Computed values

PBEsol+DMFT run on WV3P4 in Pm finished: Sommerfeld constant = 10.616 mJ/(mol K²)
PBEsol+DMFT run on GaHf3Ni2 in P4/mmm finished: Sommerfeld constant = 11.730 mJ/(mol K²)
PBEsol+DMFT run on CoSe4Ti2, (110)-oriented film, ≈10-Å-thick layer finished: Sommerfeld constant = 37.674 mJ/(mol K²)
PBEsol+DMFT run on Cu3Au-type InNi3, +2.4% [001] uniaxial strain, lateral dimensions fixed finished: Sommerfeld constant = 28.148 mJ/(mol K²); vs measured: InNi3 (P63/mmc): Sommerfeld coefficient 51.6 mJ/(mol K²) (with the phonons' share taken from Ni₃Sn, at a low temperature, from the heat capacity, on a sintered polycrystal)
PBEsol+DMFT run on CoPd2Pt2 in I4/mmm, under 5 GPa finished: Sommerfeld constant = 46.770 mJ/(mol K²)
PBEsol+DMFT run on Ir5Ni in P4/mmm finished: Sommerfeld constant = 14.802 mJ/(mol K²)
PBEsol+DMFT run on Fe5SiSn2 in Cmmm, under uniaxial strain of +1.5% in the [010] direction (remark: not the ground state) finished: Sommerfeld constant = 64.200 mJ/(mol K²)
PBEsol+DMFT run on Ni3Pt2(101) surface in I4/mmm, d_slab = 5.3 Å finished: Sommerfeld constant = 93.65 mJ/(mol K²)